Calculated properties

CuRhHfSi2 (I-4m2) / revTPSS / volume: 14.3 Å³ per atom
Hf8SrC2N8 (Cmcm) / r2SCAN / volume: 12.6 Å³ per atom
Sn3GeSi2 (I-4m2) / PET-OMat-S (machine-learned potential) / volume: 28.7 Å³ per atom
BiLa3Se2 (P-3m1) / r2SCAN / volume: 31.1 Å³ per atom
PdNi14Co (Amm2) / r2SCAN / volume: 10.9 Å³ per atom
Zn3Cd2O5 (R3m) / SevenNet-0 (machine-learned potential) / volume: 14.2 Å³ per atom
FeSrN2 (P-1) / r2SCAN / volume: 14.4 Å³ per atom
AgBS2 (I-42d) / r2SCAN+rVV10 / volume: 15.9 Å³ per atom
OsCu2KBr8 (P-1) / r2SCAN+rVV10 / volume: 29.1 Å³ per atom
NiPdCo2Pt4 (Amm2) / PET-OMat-S (machine-learned potential) / volume: 14.0 Å³ per atom
A15 V3Sn (Pm-3n), -1.2% uniaxial strain along [111] / r2SCAN+SOC / volume: 15.0 Å³ per atom; vs experiment: unstrained V3Sn (Pm-3n): volume 15.44 Å³/atom (diffraction)
KSbTe2 (P4mm) / PBEsol / volume: 38.4 Å³ per atom
PdRuLaSi2 (I-4m2) / r2SCAN / volume: 17.9 Å³ per atom
scheelite-type ZrSiO4, at 16 GPa / MS-PBEl / volume: 9.4 Å³ per atom; vs experiment: ZrSiO4 (I41/a) at ambient pressure: volume 9.81 Å³/atom (diffraction)
YAl3Ge3 (P63mc) / r2SCAN / volume: 21.6 Å³ per atom
Ba3LaPu2O9 (C2/m) / r2SCAN / volume: 17.4 Å³ per atom